First-principles data

When GaO (gallium monoxide) in I4/mmm, #139 is calculated with BEEF-vdW, the calculated Eg (direct) is 1.227 eV.
When ZrSn3S8 in R-3m is calculated with HSE, the calculated Eg (direct) is 1.674 eV.
We ran HSE on K2CuAuO4 in Amm2, #38 and found that its calculated Eg (direct) is 2.767 eV.
We ran LDA on HfZr2Se6 in P-31c, #163 (+2% biaxial strain in the (0001) plane, other dimensions held) and found that its calculated Eg (direct) is 0.934 eV.
When Sc4SSeTe4 in R3m is calculated with HSE, the calculated Eg (direct) is 1.296 eV.
When CuInGa4Se8 in P-42m is calculated with PBEsol0, the calculated Eg (direct) is 1.920 eV.
Experimentally, Sr2InTaO6 (P21/c) has a band gap of 3.84 eV (powder, diffuse reflectance). We ran HSE on Sr2InTaO6 in Fm-3m, #225 and found that its calculated Eg (direct) is 5.983 eV.
When C5H4P2O3Se2 in P-1, #2 (at 2 GPa) is calculated with r²SCAN+D3(BJ), the calculated Eg (direct) is 1.499 eV.